Calculated properties

Within DFT (PBEsol), intermetallic Ca2PdAu (Fm-3m) is found to have a lowest zone-centre optic mode frequency (negative when imaginary) of 56.58 cm-1, a mean linear thermal expansivity at 300 K of 19.56 ppm/°C, a Grüneisen constant γ at 300 K of 1.891, an isobaric heat capacity Cp at T = 300 K of 101.08 J/(mol K) and a S(298.15 K) of 180.08 J/(mol K). CuAu-ordered CuInS2 (P-4m2) was studied in DFT (PBEsol), where its lowest zone-centre optic mode frequency (negative when imaginary) equals 65.30 cm-1, its mean linear thermal expansivity at 300 K equals 6.942 ppm/°C, its Grüneisen constant γ at 300 K equals 0.872, its isobaric heat capacity Cp at T = 300 K equals 91.92 J/(mol K) and its S(298.15 K) equals 132.32 J/(mol K). Within r2SCAN meta-GGA, antifluorite GeMg2 is found to have a lowest zone-centre optic mode frequency (negative when imaginary) of 221.6 cm-1, a mean linear thermal expansivity at 300 K of 14.30 ppm/°C, a Grüneisen constant γ at 300 K of 1.362, an isobaric heat capacity Cp at T = 300 K of 70.20 J/(mol K) and a S(298.15 K) of 86.07 J/(mol K). Measurements on it find a linear thermal expansion coefficient of 15 10⁻⁶/K (300 K), a Grüneisen parameter of 1.38 (high-temperature value, thermal expansion), a heat capacity of 16.62 cal/(mol K) (298 K) and a standard entropy of 20.67 cal/(mol K) (298 K). Within PET-OMAD-S (machine-learned potential), zirconium sulfide (Zr2S) (P-3m1) is found to have a lowest zone-centre optic mode frequency (negative when imaginary) of 140.6 cm-1, a mean linear thermal expansivity at 300 K of 7.970 ppm/°C, a linear thermal expansion coefficient perpendicular to the c axis at 300 K of 3.942 ppm/°C, a linear expansion coefficient α∥c at 300 K of 16.02 ppm/°C, a Grüneisen constant γ at 300 K of 1.446 and an isobaric heat capacity Cp at T = 300 K of 68.40 J/(mol K). intermetallic Nb3Bi (Pm-3n) was studied in DFT (PBEsol), where its lowest zone-centre optic mode frequency (negative when imaginary) equals 84.44 cm-1, its mean linear thermal expansivity at 300 K equals 7.679 ppm/°C, its Grüneisen constant γ at 300 K equals 1.884, its isobaric heat capacity Cp at T = 300 K equals 97.48 J/(mol K) and its S(298.15 K) equals 136.32 J/(mol K). Within DFT (PBEsol), WZ AlAs is found to have a lowest zone-centre optic mode frequency (negative when imaginary) of 67.04 cm-1, a mean linear thermal expansivity at 300 K of 3.539 ppm/°C, a linear thermal expansion coefficient perpendicular to the c axis at 300 K of 3.594 ppm/°C, a linear expansion coefficient α∥c at 300 K of 3.429 ppm/°C, a Grüneisen constant γ at 300 K of 0.479 and an isobaric heat capacity Cp at T = 300 K of 44.24 J/(mol K). In experiments on AlAs (F-43m), the linear thermal expansion coefficient is 4.28 10⁻⁶/K (300 K, handbook value), the Grüneisen parameter is 0.66 (high-temperature value, thermal expansion) and the heat capacity is 45.8 J/(mol K) (298.15 K). In experiments on AlAs (sphalerite, F-43m), the linear thermal expansion coefficient is 5.2 10⁻⁶/K (300 to 1100 K, mean, from lattice parameter data). intermetallic W3Ir (Pm-3n) was studied in r2SCAN meta-GGA, where its lowest zone-centre optic mode frequency (negative when imaginary) equals 85.02 cm-1, its mean linear thermal expansivity at 300 K equals 6.617 ppm/°C, its Grüneisen constant γ at 300 K equals 2.535, its isobaric heat capacity Cp at T = 300 K equals 100.12 J/(mol K) and its S(298.15 K) equals 158.04 J/(mol K). Within r2SCAN meta-GGA, intermetallic CaAl2La (Fm-3m) is found to have a lowest zone-centre optic mode frequency (negative when imaginary) of 154.2 cm-1, a mean linear thermal expansivity at 300 K of 13.99 ppm/°C, a Grüneisen constant γ at 300 K of 1.272, an isobaric heat capacity Cp at T = 300 K of 98.12 J/(mol K) and a S(298.15 K) of 147.44 J/(mol K). Within DFT (PBEsol), calcium tantalum oxide (CaTa2O6) (C2/m) is found to have a lowest zone-centre optic mode frequency (negative when imaginary) of 114.9 cm-1, a ⟨ε∞⟩ of 4.028, a mean linear thermal expansivity at 300 K of 4.858 ppm/°C, a Grüneisen constant γ at 300 K of 0.630, an isobaric heat capacity Cp at T = 300 K of 171.27 J/(mol K) and a S(298.15 K) of 185.67 J/(mol K). PbFCl-type OSZr was studied in PET-OMAD-S (machine-learned potential), where its lowest zone-centre optic mode frequency (negative when imaginary) equals 163.2 cm-1, its mean linear thermal expansivity at 300 K equals 7.751 ppm/°C, its linear thermal expansion coefficient perpendicular to the c axis at 300 K equals 8.845 ppm/°C, its linear expansion coefficient α∥c at 300 K equals 5.562 ppm/°C, its Grüneisen constant γ at 300 K equals 1.623 and its isobaric heat capacity Cp at T = 300 K equals 61.83 J/(mol K). C6PbSi5 (Pmm2) was studied in PET-OMAD-S (machine-learned potential), where its lowest zone-centre optic mode frequency (negative when imaginary) equals 107.0 cm-1, its mean linear thermal expansivity at 300 K equals 2.837 ppm/°C, its Grüneisen constant γ at 300 K equals 0.747, its isobaric heat capacity Cp at T = 300 K equals 180.4 J/(mol K) and its S(298.15 K) equals 142.8 J/(mol K). Sc3InN4 (Pmmm) was studied in r2SCAN meta-GGA, where its lowest zone-centre optic mode frequency (negative when imaginary) equals 129.8 cm-1, its mean linear thermal expansivity at 300 K equals 8.104 ppm/°C, its Grüneisen constant γ at 300 K equals 1.824, its isobaric heat capacity Cp at T = 300 K equals 157.36 J/(mol K) and its S(298.15 K) equals 140.24 J/(mol K). intermetallic TiW3 (Fm-3m) was studied in r2SCAN meta-GGA, where its lowest zone-centre optic mode frequency (negative when imaginary) equals 159.8 cm-1, its mean linear thermal expansivity at 300 K equals 5.299 ppm/°C, its Grüneisen constant γ at 300 K equals 1.668, its isobaric heat capacity Cp at T = 300 K equals 96.16 J/(mol K) and its S(298.15 K) equals 127.00 J/(mol K). Within r2SCAN meta-GGA, rutile O2Sn (P4_2/mnm) is found to have a lowest zone-centre optic mode frequency (negative when imaginary) of 118.3 cm-1, a mean linear thermal expansivity at 300 K of 3.191 ppm/°C, a linear thermal expansion coefficient perpendicular to the c axis at 300 K of 2.837 ppm/°C, a linear expansion coefficient α∥c at 300 K of 3.899 ppm/°C, a Grüneisen constant γ at 300 K of 0.774 and an isobaric heat capacity Cp at T = 300 K of 55.35 J/(mol K). When it is measured, the linear thermal expansion coefficient is 4 10⁻⁶/K (tetragonal), the linear thermal expansion coefficient is 4.3 10⁻⁶/K (in the basal plane, 300 to 680 K), the linear thermal expansion coefficient is 3.92 10⁻⁶/K (cassiterite, single crystal, along c, 313 K), the Grüneisen parameter is 0.88 and the heat capacity is 52.59 J/(mol K) (298.15 K, evaluated compilation). Within DFT (PBEsol), intermetallic TiAl5 (C2/m) is found to have a lowest zone-centre optic mode frequency (negative when imaginary) of 165.6 cm-1, a mean linear thermal expansivity at 300 K of 14.36 ppm/°C, a Grüneisen constant γ at 300 K of 1.732, an isobaric heat capacity Cp at T = 300 K of 141.30 J/(mol K) and a S(298.15 K) of 158.64 J/(mol K). Within DFT (PBEsol), MgScIrCu (F-43m) is found to have a lowest zone-centre optic mode frequency (negative when imaginary) of 113.7 cm-1, a mean linear thermal expansivity at 300 K of 12.41 ppm/°C, a Grüneisen constant γ at 300 K of 1.867, an isobaric heat capacity Cp at T = 300 K of 96.36 J/(mol K) and a S(298.15 K) of 135.80 J/(mol K). yttrium aluminum nitride (YAlN2) (C2/m) was studied in PET-OMAD-S (machine-learned potential), where its lowest zone-centre optic mode frequency (negative when imaginary) equals 152.2 cm-1, its mean linear thermal expansivity at 300 K equals 4.760 ppm/°C, its Grüneisen constant γ at 300 K equals 0.824, its isobaric heat capacity Cp at T = 300 K equals 73.52 J/(mol K) and its S(298.15 K) equals 67.20 J/(mol K). intermetallic Li2PdIn (F-43m) was studied in PET-OMAD-S (machine-learned potential), where its lowest zone-centre optic mode frequency (negative when imaginary) equals 142.7 cm-1, its mean linear thermal expansivity at 300 K equals 18.88 ppm/°C, its Grüneisen constant γ at 300 K equals 1.553, its isobaric heat capacity Cp at T = 300 K equals 92.28 J/(mol K) and its S(298.15 K) equals 125.48 J/(mol K). Within PET-OMAD-S (machine-learned potential), strontium indium phosphide (SrIn2P2) (R-3m) is found to have a lowest zone-centre optic mode frequency (negative when imaginary) of 64.96 cm-1, a mean linear thermal expansivity at 300 K of 10.87 ppm/°C, a linear thermal expansion coefficient perpendicular to the c axis at 300 K of 13.37 ppm/°C, a linear expansion coefficient α∥c at 300 K of 5.870 ppm/°C, a Grüneisen constant γ at 300 K of 1.161 and an isobaric heat capacity Cp at T = 300 K of 118.05 J/(mol K). cadmium hafnium nitride (CdHf3N4) (Pm-3m) was studied in PET-OMAD-S (machine-learned potential), where its lowest zone-centre optic mode frequency (negative when imaginary) equals 122.1 cm-1, its mean linear thermal expansivity at 300 K equals 7.028 ppm/°C, its Grüneisen constant γ at 300 K equals 1.813, its isobaric heat capacity Cp at T = 300 K equals 161.92 J/(mol K) and its S(298.15 K) equals 182.48 J/(mol K). tantalum ruthenium arsenide (TaRuAs) (F-43m) was studied in r2SCAN meta-GGA, where its lowest zone-centre optic mode frequency (negative when imaginary) equals 178.7 cm-1, its mean linear thermal expansivity at 300 K equals 5.649 ppm/°C, its Grüneisen constant γ at 300 K equals 1.590, its isobaric heat capacity Cp at T = 300 K equals 70.35 J/(mol K) and its S(298.15 K) equals 91.11 J/(mol K). Al4As3InSb2 (Imm2) was studied in r2SCAN meta-GGA, where its lowest zone-centre optic mode frequency (negative when imaginary) equals 52.84 cm-1, its mean linear thermal expansivity at 300 K equals 4.220 ppm/°C, its Grüneisen constant γ at 300 K equals 0.565, its isobaric heat capacity Cp at T = 300 K equals 227.0 J/(mol K) and its S(298.15 K) equals 319.4 J/(mol K). intermetallic MgScPtRh (F-43m) was studied in PET-OMAD-S (machine-learned potential), where its lowest zone-centre optic mode frequency (negative when imaginary) equals 133.9 cm-1, its mean linear thermal expansivity at 300 K equals 11.92 ppm/°C, its Grüneisen constant γ at 300 K equals 2.010, its isobaric heat capacity Cp at T = 300 K equals 94.52 J/(mol K) and its S(298.15 K) equals 127.92 J/(mol K). Within PET-OMAD-S (machine-learned potential), calcium magnesium antimonide (CaMg2Sb2) (P-3m1) (P = 2 GPa) is found to have a lowest zone-centre optic mode frequency (negative when imaginary) of 81.80 cm-1, a mean linear thermal expansivity at 300 K of 13.50 ppm/°C, a linear thermal expansion coefficient perpendicular to the c axis at 300 K of 11.11 ppm/°C, a linear expansion coefficient α∥c at 300 K of 18.27 ppm/°C, a Grüneisen constant γ at 300 K of 1.321 and an isobaric heat capacity Cp at T = 300 K of 119.40 J/(mol K).